Simulation summary

Task: estimate the r2SCAN shifted to the HSE06 gap result for PbAsO2F (space group #63).
Answer: E_onset (direct absorption, α = 1/μm) 3.26 eV, computed offset of the absorption onset above the band gap 0.03 eV, E_onset (direct absorption, α = 10/μm) 4.63 eV, absorption coefficient at 589 nm from direct transitions 0.00 per μm and theoretical maximum power conversion efficiency of a 0.5 μm thick solar cell from direct absorption 2.4 %

Q: What does DFT-r2SCAN give for CuSrSeF (space group #129)?
A: The computed lowest direct bandgap is 1.75 eV.
When CuSrSeF (P4/nmm) is measured, the band gap is 2.8 eV (film, UV-vis-NIR optical transmission).

Q: What does DFT-r2SCAN give for AgPt2Sc2 (space group #127)?
A: The mean atoms-in-molecules (AIM) charge on Sc is 1.68 e, the mean atoms-in-molecules (AIM) charge on Pt is -1.54 e and the mean atoms-in-molecules (AIM) charge on Ag is -0.29 e.

Q: What does DFT-r2SCAN give for HfZrMnRu (space group P4mm)?
A: The saturation magnetization is 0.32 T and the P(EF) is -32 %.

Task: estimate the r2SCAN with HSE06 band edges result for H at an interstitial site (H_i) in half-Heusler SnCoTa (in the growth that favours it most).
Answer: energy of defect formation with the Fermi level at the gap centre 0.92 eV

Task: estimate the DFT-r2SCAN result for MnCuYGe2 (space group #119) (+1.5% uniaxial strain along [110], other dimensions held).
Answer: lowest ω_opt(Γ) (< 0 if imaginary) 87.20 1/cm

Task: estimate the r2SCAN+rVV10 result for Ce3LaCs4Se8 (space group #166).
Answer: formation energy from the elements -2.04 eV per atom

Task: estimate the DFT-r2SCAN result for Sr2Hf7O16 (space group R-3) (at 300 K).
Answer: lattice thermal conductivity along the a axis 5.5 W/(m K), lattice thermal conductivity κl in the b direction 5.5 W/(m K) and c-axis lattice thermal conductivity 6.6 W/(m K)